crystal  space group  case  expt.  method  result
wurtz-stannite CdLi2SiS4  -  lithium on the silicon site, at the allowed chemical potentials that minimize its formation energy  -  r2SCAN with HSE06 band edges  E_form at the VBM (q = -3) 9.72 eV
ZnMnAsO6  P-31c  -  -  r2SCAN+U  magnetization 0.26 T; Fermi-level spin polarization 100 %
trigonal CeNaCsBr6  P-31c  -  -  DFT-HSE06  theoretical lowest direct bandgap 2.74 eV; theoretical Eg (with SOC) 2.50 eV; theoretical minimum direct band gap with spin-orbit coupling 2.50 eV
orthorhombic ZnCd2Mg2Se5  Imm2  -  -  PET-MAD-S 1.6 (machine-learned potential)  lowest ω_opt(Γ) (< 0 if imaginary) 38.78 cm-1; direction-averaged lattice contribution to the thermal conductivity at 300 K 6.875 W m⁻¹ K⁻¹; orientation-averaged phonon thermal conductivity at 300 K for isotopically pure material 7.104 W m⁻¹ K⁻¹
orthorhombic SnAu3Sr4  Pmm2  -  -  DFT-r2SCAN  elastic constant C11 47.4 GPa; elastic constant C12 35.1 GPa; elastic constant C13 28.0 GPa; elastic constant C22 62.7 GPa; elastic constant C23 27.7 GPa; elastic constant C33 65.0 GPa
LiZrIrSn  F-43m  -  -  DFT-r2SCAN  CBM effective mass 0.54 mₑ
monoclinic Ga2Mg3Cl8  C2/m  -  -  r2SCAN+rVV10  electron effective mass m* (in-plane) 3.0 mₑ; electron density-of-states effective mass 5.0 mₑ; effective density of states in the conduction band at 300 K 2.8e+20 cm⁻³; energy offset of the second conduction band from the first 0.01 eV; mh* 1.3 mₑ; in-plane mh* 2.3 mₑ
Zr3Mn2Cu  P4/mmm  -  -  DFT-r2SCAN  theoretical electronic band gap 0.00 eV
orthorhombic Pd5Sc6Si  Cmmm  -  -  DFT-r2SCAN  plasma energy ħω_p 4.02 eV; Fermi-surface rms average of vF 4.33 ×10⁵ m/s; λ × ρ0 14.3 ×10⁻¹⁶ Ω m²; minimum plasma frequency 3.77 eV; largest principal plasma frequency 4.23 eV; ρλ along the most favorable axis 12.6 ×10⁻¹⁶ Ω m²
orthorhombic VCs3S4  Pnma  -  -  r2SCAN+rVV10 shifted to the HSE06 gap  direct absorption edge (α = 1 μm⁻¹) 2.96 eV; theoretical absorption onset energy minus bandgap 0.08 eV; direct absorption edge (α = 10 μm⁻¹) 3.07 eV; direct absorption coefficient at 589 nm 0.00 per μm; η_max of an ideal 0.5 μm thick solar cell (direct transitions only) 5.0 %
rhombohedral Mg2SrSb2O8  R-3  biaxial ε∥ = +0.75%, (0001) plane  -  DFT-HSE06  theoretical electronic band gap 3.67 eV
zinc-blende AlP  F-43m  -  formation enthalpy -39.8 kcal/mol (298 K)  r2SCANh  heat of formation -0.77 eV per atom
La2Cu4AgGa3  P-4m2  -  -  DFT-r2SCAN  heat of formation -0.38 eV per atom
tetragonal Cu3Pt4W  I4/mmm  -  -  DFT-r2SCAN  bulk modulus B0 228 GPa
tetragonal BiZn2Y5  I4/mcm  -  -  DFT-r2SCAN  Bader partial charge averaged over Y sites 1.32 e; Bader partial charge averaged over Zn sites -2.11 e; Bader partial charge averaged over Bi sites -2.09 e
NbNi  P4/mmm  -  NbNi (phase not stated): formation enthalpy -45.2 kJ/mol  DFT-PBEsol  heat of formation -0.17 eV per atom
orthorhombic CmCr2B6  Immm  -  -  DFT-r2SCAN  density of states at the Fermi level 0.33 per eV per atom
hexagonal YK3Si2O7  P6_3/mmc  -  -  DFT-r2SCAN  heat of formation -2.94 eV per atom
triclinic C18H30N8NiO10  P-1  -  -  r2SCAN+rVV10  nickel electric field gradient (Vzz) -4.18 ×10²¹ V/m²; asymmetry parameter of the electric field gradient at Ni 0.10; magnitude of CQ(Ni) 16.4 MHz; highest Ni NQR frequency 8.20 MHz
LiTlUS3  Cmcm  -  -  DFT-r2SCAN  CBM effective mass 2.90 mₑ
tetragonal TiMg30CaO32  P4/mmm  -  -  r2SCAN+U  magnitude of CQ(Ti) 31.2 MHz; highest Ti NQR frequency 6.49 MHz
C15 Pt2La(111)  Fd-3m  outermost layer half a layer of Pt, subsurface La  -  DFT-r2SCAN  outward displacement of the outermost Pt atoms relative to the slab centre -0.08 Å
monoclinic digallium pentatelluride  C2/m  sheet, 1L  -  rVV10  cleavage energy Ecl 0.39 J/m2
tetragonal dibarium ferrite  P4/mmm  ↑↑↓↓  BaFeO2.5 (monoclinic vacancy-ordered perovskite, P21/c): ordered moment 3.8 μB (for Fe, 300 K, neutron powder diffraction)  PBEsol+U  max. atomic spin moment ms 3.695 Bohr magnetons